Simulation summary

At the DFT (r2SCAN) level, Li2NiGa2 (R-3m) shows an enthalpy of formation of -0.38 eV/atom. At the r²SCAN+rVV10 level, KTaSe3 (Cmc21) shows a mass density of 5.55 g cm⁻³, an E_coh of 4.57 eV/atom and a N(EF) of 0.10 per eV per atom. According to hybrid DFT (HSE06), Zn5Te4S (No. 119) has a theoretical Eg^dir of 2.13 eV. According to DFT (r2SCAN), CaBrO2(ClO2) (C2) has an enthalpy of formation of -0.74 eV/atom. At the r²SCANh level, Mg2P3Br (No. 15) shows a theoretical Eg^dir of 2.61 eV, a mass density of 2.69 g cm⁻³ and a decomposition energy ΔEd (compound minus competing phases) of 75 meV per atom. According to DFT (r2SCAN), NaCu3O2 (R-3m) has a mass density of 4.69 g cm⁻³. According to r²SCAN+rVV10, BiP6F3 (No. 2) has a bulk modulus B of 39 GPa. According to HSE06, of the electrons alone, at long wavelengths, α-Mg2SiO4 has a birefringence magnitude of 0.032 and a refractive index (RI) of 1.637. Experiment gives it a size of the birefringence of 0.035 (forsterite, at 589 nm) and a refractive index of 1.66 (forsterite, at 589 nm). At the r²SCAN+U level, VCrSr2O6 (No. 225) shows a site magnetic moment (max.) of 2.26 μ_B, a Js of 0.00 T and an energy change from FM to the most stable non-FM ordering of -56.1 meV per magnetic atom. At the DFT (r2SCAN) level, LiSbTeO6 (No. 149) shows a clamped-ion dielectric permittivity ε(∞) of 3.37, a lowest optical phonon frequency of 129 cm-1, a highest Γ-point phonon frequency including LO–TO splitting of 731 cm-1 and a Li vibrational wavenumber (in phase with its own images) of 201 cm-1. According to DFT (r2SCAN), NaNCO (No. 160) has a mean atomic volume of 13.8 Å^3/atom. When it is measured, the volume is 13.93 Å³/atom (diffraction). According to hybrid DFT (HSE06), CuLi2P (No. 216) has a theoretical Eg^dir of 2.39 eV. According to DFT-PBE, rock-salt CaS (uniaxial [001] strain of -1.2%) has a mean atomic volume of 23.2 Å^3/atom. As measured, unstrained CaS (Fm-3m) has a volume of 23.03 Å³/atom (diffraction). At the DFT (r2SCAN) level, TaThO4Cl (No. 11) shows a mean atomic volume of 16.0 Å^3/atom. At the r²SCAN+rVV10 level, AgLiTe (No. 129) shows a mass density of 6.17 g cm⁻³, a decomposition energy ΔEd (compound minus competing phases) of 21 meV per atom and an E_coh of 3.04 eV/atom. At the PBE+D3(BJ) level, a two-dimensional (2D) nanosheet of In6Se5S (No. 8) (2-layer) shows a cleavage energy of 0.32 J/m2. According to r²SCAN+rVV10, LiNaCl2 (No. 166) has a mass density of 2.21 g cm⁻³, a decomposition energy ΔEd (compound minus competing phases) of 14 meV per atom and an E_coh of 3.47 eV/atom. At the HSE06+D3 level, CuBr-IV shows an enthalpy of formation of -0.36 eV/atom. Experimentally, CuBr (F-43m) has a formation enthalpy of -104.6 kJ/mol (298 K). According to SevenNet-l3i5 (machine-learned potential), fluorite-type Al2Pt has a mean atomic volume of 17.5 Å^3/atom. As measured, it has a volume of 17.20 Å³/atom (diffraction). At the hybrid DFT (HSE06) level, HgI2O6 (No. 143) shows a theoretical Eg^dir of 4.32 eV. According to DFT (r2SCAN), ThSbAs (No. 129) has a mass density of 8.85 g cm⁻³, an E_coh of 4.94 eV/atom and a N(EF) of 0.261 per eV per atom. At the DFT-PBEsol level, BN (No. 216) (uniaxial [110] strain of -1%) shows a G_VRH of 393.6 GPa, a Hill Young's modulus EH of 887.3 GPa, a ΔE vs. the undeformed cell of 1.724 meV per atom, a stress along the uniaxial loading direction (positive for tension) of -9.300 GPa and a Poisson's ratio (Hill) of 0.127. When unstrained BN (cubic (c-BN), F-43m) is measured, the shear modulus is 405 GPa. When unstrained BN (cubic, F-43m) is measured, the Young's modulus is 850 GPa (ceramic, 298 K) and the Poisson's ratio is 0.15. At the r²SCAN+rVV10 level, CuLi4Cl5 (No. 186) shows a net spin moment of 0.00 μ_B/atom. At the r²SCAN+rVV10 level, MgLaAsI2 (No. 10) shows an electron effective mass m* of 0.72 m_e.